Computed values

Within HSE06, KRb3Cl4F4 [Amm2] is found to have a calculated band gap of 4.70 eV.
Within r2SCAN, a neutral H interstitial in Cs3H2Br [P-3m1] (24-atom cell, from the pure elements) is found to have a defect formation energy of 0.92 eV.
the KTaO3/SrTiO3 heterojunction on Ca0.5Pb0.5TiO3(001) was studied in a dielectric-dependent hybrid+SOC (remark: this method failed a lab check: barrier for electrons), where its electron barrier from the first layer into the second equals 0.165 eV.
K2TiO2(O2) [C2/c] was studied in HSE06, where its calculated band gap equals 5.05 eV.
Within r2SCAN, FeCo2B [Pnma] (300 K) (remark: metallic, and in good metals electrons carry most of the heat; the lattice part leaves out scattering by electrons, so may be too high) is found to have a lattice thermal conductivity within one 100 nm grain (a) of 7.1 W/(m K), a lattice thermal conductivity within one 100 nm grain (b) of 8.2 W/(m K) and a lattice thermal conductivity within one 100 nm grain (c) of 6.2 W/(m K).
Within r2SCAN, La2Rh2Ag [Immm] is found to have a field gradient Vzz (Ag) of 15.2 ×10²¹ V/m² and a field gradient's asymmetry (Ag) of 0.61.
Within HSE06+SOC, the GaN/InxAl1−xN (x = 0.0625) heterojunction on Al0.4375Ga0.5625N(0001) is found to have an electron barrier from the first layer into the second of 0.957 eV, a calculated first layer's gap of 3.282 eV and a calculated second layer's gap of 4.910 eV.
Within r2SCAN+rVV10, SrIn2O4 [Pnma] is found to have a volume of 13.2 Å³/atom. Measurements on SrIn2O4 (Pnma) find a volume of 13.10 Å³/atom (diffraction).
Tl2SnTeS5 [Cmc2_1] was studied in r2SCAN+rVV10, where its electrons per atom (filled shells, Te 5s) equals 1.9, its band centre from the valence band top (filled shells, Te 5s) equals -11.98 eV, its electrons per atom (filled shells, Te 5p) equals 3.1, its electrons per atom (filled shells, S 3p) equals 4.6 and its band centre from the valence band top (filled shells, S 3p) equals -2.96 eV.
La2Ir4AlGe3 [P-4m2] was studied in r2SCAN, where its volume equals 18.7 Å³/atom.
BaCaMgIn [F-43m] was studied in r2SCAN, where its bulk modulus equals 26 GPa.
orthorhombic ScAlN2(100) [wurtzite (11-20)] with a cubic Cu2O(111) overlayer was studied in r2SCAN+rVV10, where its work of separation equals 2.01 J/m², its shortest distance across equals 1.78 Å and its interface dipole equals -0.00293 eV.
NiRh2Te2 [Ibam] was studied in r2SCAN, where its reflectance (450 nm) equals 57 %, its reflectance (550 nm) equals 56 %, its reflectance (633 nm) equals 57 % and its reflectance (650 nm) equals 57 %.
monoclinic CoGe [C2/m] (at 600 K) was studied in r2SCAN (remark: metallic, and in good metals electrons carry most of the heat; by r2SCAN, their part is 49 W/(m K) at 300 K; the lattice part leaves out scattering by electrons, so may be too high), where its lattice thermal conductivity (a) equals 1.9 W/(m K), its lattice thermal conductivity (b) equals 2.9 W/(m K) and its lattice thermal conductivity (c) equals 2.6 W/(m K).
SeO2 [P2_12_12_1] was studied in HSE06, where its calculated smallest direct gap equals 4.760 eV.
Within r2SCAN+rVV10, CdSiN2 [Pna2_1] is found to have an energy of formation of -0.79 eV/atom.